r2SCAN+rVV10 predicts that Li₂MgSnTe₄ (space group #10) has a D_calc of 5.28 g cm⁻³, an energy above the convex hull of competing phases of 69 meV per atom, a cohesive energy of 3.03 eV/atom and a N(EF) of 0.36 per eV per atom.
r2SCAN gives RbVO₃ (space group #11) (no spin) a D_calc of 3.27 g cm⁻³ and a cohesive energy of 5.29 eV/atom.
PBE predicts that TbRh₃B₂ (space group #191) has a D_calc of 10.18 g cm⁻³, an energy above the convex hull of competing phases of -4 meV per atom and a N(EF) of 0.37 per eV per atom.
PBEsol predicts that UPt2Ge2 (space group P4/nmm) has a D_calc of 14.21 g cm⁻³ and a N(EF) of 2.19 per eV per atom.
PBE predicts that LaAg₂Si₂ (space group #139) has a D_calc of 6.84 g cm⁻³, an energy above the convex hull of competing phases of -32 meV per atom, a cohesive energy of 4.16 eV/atom and a N(EF) of 0.27 per eV per atom.
r2SCAN gives GdPt₂Ge₂ (space group #12) a D_calc of 12.34 g cm⁻³, an energy above the convex hull of competing phases of 14 meV per atom, a cohesive energy of 5.56 eV/atom and a N(EF) of 0.46 per eV per atom.
PBEsol gives GaScO₃ (space group #148) a D_calc of 5.091 g cm⁻³, a mean nearest-neighbor separation of 1.969 angstrom, an a-axis lattice constant of 5.160 angstrom, a c lattice constant of 13.80 angstrom and a mean Sc-site bond distance (CN = 6) of 2.113 angstrom.
r2SCAN+D4 predicts that Hf₂NbHS₆ (space group #194) has a D_calc of 5.45 g cm⁻³ and an energy above the convex hull of competing phases of 50 meV per atom.
PBEsol gives cubic Laves phase CaNi₂ a D_calc of 5.916 g cm⁻³, a mean nearest-neighbor separation of 2.644 angstrom, an a-axis lattice constant of 7.071 angstrom and a mean Ni-site bond distance (CN = 6) of 2.500 angstrom. In experiments on it, a = 7.241 Å (297 K, powder XRD).
r2SCAN gives CaNiRu₂B₂ (space group #74) a D_calc of 7.17 g cm⁻³, a cohesive energy of 5.62 eV/atom and a N(EF) of 0.39 per eV per atom.
r2SCAN gives CsTmZnSe3 (space group Cmcm) a D_calc of 5.60 g cm⁻³ and an energy above the convex hull of competing phases of -37 meV per atom. In experiments on it, the density is 5.711 g/cm³ (orthorhombic, 153 K, calculated from X-ray cell).
r2SCAN gives Cs₂BaTe₂ (space group #164) a D_calc of 4.30 g cm⁻³, an energy above the convex hull of competing phases of 106 meV per atom and a cohesive energy of 3.08 eV/atom.